At the r2SCAN level, Sr2Al7Sn (P-4m2) shows an average volume of strontium atoms by Bader partitioning of 20.3 Å³, an average volume of aluminum atoms by Bader partitioning of 22.7 Å³ and an average volume of tin atoms by Bader partitioning of 34.1 Å³.

According to r²SCAN0, BaFeF4 (Cmc21) has a spin magnetic moment μS on the iron atom of 3.45 μ_B. As measured, it has an ordered moment of 4.2 μB (for Fe).

According to r2SCAN, Sm2SnS5 (Pbam) has a shear modulus of 44.6 GPa, an E-modulus of 113 GPa, a Poisson coefficient of 0.27, a ρ_calc of 5.57 g/cm^3, an inverse volume compressibility of 80.6 GPa and a universal anisotropic index of 0.20.

At the r²SCAN+rVV10 level, C10H3Cl6NO (P21) shows an oxygen electric field gradient (Vzz) of 15.5 ×10²¹ V/m², an EFG asymmetry parameter η at the O site of 0.74, a magnitude of CQ(O) of 9.58 MHz, a max. NQR freq. (O) of 2.64 MHz, a nitrogen electric field gradient (Vzz) of -7.79 ×10²¹ V/m² and an EFG asymmetry parameter η at the N site of 0.14.

At the r2SCAN level, WFeRuZn (F-43m) shows an average QTAIM charge of W of 0.51 e, an average QTAIM charge of Fe of 0.06 e, an average QTAIM charge of Ru of -0.77 e and an average QTAIM charge of Zn of 0.19 e.

According to PBEsol, CsAuClF2 (C2/m) (remark: doubtful) has a harmonic mean of the directional hole effective masses of 3.676 m_0.

At the r2SCAN level, Ru2FeSn (Fm-3m) shows a volume magnetization μ0M of 0.86 T and a P(EF) of 8 %. When it is measured, the saturation moment per atom is 0.825 μB (Heusler, 77 K, in a field of 7 kOe).

At the AM05 level, Ni2Si3 (P63/mmc) shows an average volume per atom of 12.7 A^3/atom.

According to r²SCAN+rVV10, CuAu5Se3 (P-1) has an average volume per atom of 20.5 A^3/atom.

At the r²SCAN with HSE06 band edges level, interstitial Y in Y3InO6 (R-3) (remark: further charges may be stable) shows an E(+/3+) - E_VBM of 2.94 eV and an E_CBM - E(+/3+) of 2.26 eV.

At the TPSS level, Ga3Al2N4Sb (R3m) (remark: doubtful: it includes the strain energy of another functional's geometry) shows a heat of formation of -0.69 eV/atom.

According to r²SCAN+rVV10, CsKGeTeS2 (C2/m) has a me* at 18° from the ab-plane normal of 1.0 m_0, an electron effective mass along the b axis of 1.1 m_0 and an effective mass mn* for electrons 18° away from the a axis of 1.6 m_0.

According to HSE06, YNiHf2N4 (Cmcm) has a calculated energy gap of 0.50 eV.

According to r2SCAN, Zn3Mn9O16 (P-4m2) (remark: without LO-TO splitting) has a highest phonon wavenumber at q = 0 (without LO–TO splitting) of 670 cm-1.

At the r²SCAN+rVV10 level, Mg2CdSnCl8 (P2/m) shows an electron effective mass m* of 1.00 m_0.

According to r2SCAN, Sc2Fe2C3 (C2/m) has an elastic modulus c46 of -13.2 GPa.

According to HISS, Ti2W (I4/mmm) (-1.5% biaxial strain in the (001) plane) (remark: without LO-TO splitting) has a highest phonon wavenumber at q = 0 (without LO–TO splitting) of 289 cm-1.

At the r2SCAN level, CaHgSi (Cmcm) shows an unscreened free-electron (Drude) plasma energy of 4.72 eV, a minimum Drude plasma frequency over polarization directions of 3.26 eV, a lowest plasmon frequency of 11.78 eV, a solar absorptance at zero transmittance of 46 %, a luminous transmittance of a 10 nm thick film of 28 % and a hyperbolic window width of 0.00 eV.

According to r2SCAN, Sc2Fe3Ru (R-3m) has an electron occupation of the 3d subshell per scandium atom of 1.9, a mean energy of the filled scandium 3d states measured from the Fermi level of -1.68 eV, an electron occupation of the 3d subshell per iron atom of 6.7, a mean energy of the filled iron 3d states measured from the Fermi level of -2.42 eV, an electron occupation of the 4d subshell per ruthenium atom of 7.5 and a mean energy of the filled ruthenium 4d states measured from the Fermi level of -2.37 eV.

According to r²SCAN+rVV10, Rb2NaPaTe4 (P2/m) has a highest lattice vibrational frequency of 189 cm-1, a highest zone-center longitudinal optical phonon frequency of 189 cm-1, a centroid of the phonon DOS of 91 cm-1, a θD (from mean phonon frequency) of 175 K, a width of the largest phonon bandgap of 0 cm-1 and a zero-point energy correction of 17.0 meV atom⁻¹.

At the r²SCAN+rVV10 level, C12H18Au2CuN6 (P21) shows a hull distance of 219 meV atom⁻¹, a cohesive energy of the solid of 4.50 eV/atom, a ρ_calc of 2.88 g/cm^3 and a spin-orbit-corrected formation energy per atom of -0.008 eV/atom.

At the Stillinger-Weber (force field) level, CdHgZn2Te4 (R3m) shows a softest optical mode frequency at q = 0 (negative if unstable) of 30.80 cm-1.

According to r2SCAN, Zr6ZnBi (Pm-3) has an electron occupation of the 6p subshell per bismuth atom of 3.6 and a mean energy of the filled bismuth 6p states measured from the Fermi level of -3.83 eV.

At the OFR2 level, Cu2CoSnS4 (I-42m) shows a lattice parameter a of 5.348 Å and a unit cell dimension c of 10.614 Å. Measurements on it find a = 5.396, c = 10.789 Å (diffraction).

According to r2SCAN, RhSi2O(PO4)3 (P321) (remark: signs depend on the cell's orientation) has an ionic Pockels coefficient r11 of 0.07 pm/V and an ionic Pockels coefficient r41 of -0.02 pm/V.

According to r²SCAN+U, Tl2MnSnF6 (R-3) has a hull distance of 80 meV atom⁻¹, a ρ_calc of 6.64 g/cm^3 and a spin-orbit-corrected formation energy per atom of -2.293 eV/atom.

According to r2SCAN, hexagonal dinickel silicide(11-20) surface (no spin) has an E_vac − EF of 5.09 eV. Experimentally, Ni2Si (Pnma) has a work function of 4.94 eV.

According to r²SCAN+rVV10, Sr2Au2BiP (P-6m2) has an Au–Bi nearest-neighbor distance of 2.67 Å, an Au–P nearest-neighbor distance of 2.67 Å and a Sr–Au nearest-neighbor distance of 3.33 Å.

At the HSE06 level, a (100) thin film of Sr2In2O5 (about 14 Å thick (on the ordered crystal's own axes)) shows an EA of 2.04 eV.

At the r²SCAN with HSE06 band edges level, S_F in Ba2ScO3F (I4mm) (in the growth that favours it most) shows a formation energy at the VBM for charge state -1 of 3.80 eV.

According to r2SCAN, Sr3MgCu3 (Cmcm) has a reflectivity at 450 nm of 58 %, a reflectivity at 550 nm of 72 %, a reflectivity at 633 nm of 72 % and a reflectivity at 650 nm of 72 %.

At the r²SCAN+rVV10 level, FrFeS2 (C2/c) shows a hull distance of 0.0 meV atom⁻¹, a ρ_calc of 4.76 g/cm^3 and a spin-orbit-corrected formation energy per atom of -1.062 eV/atom.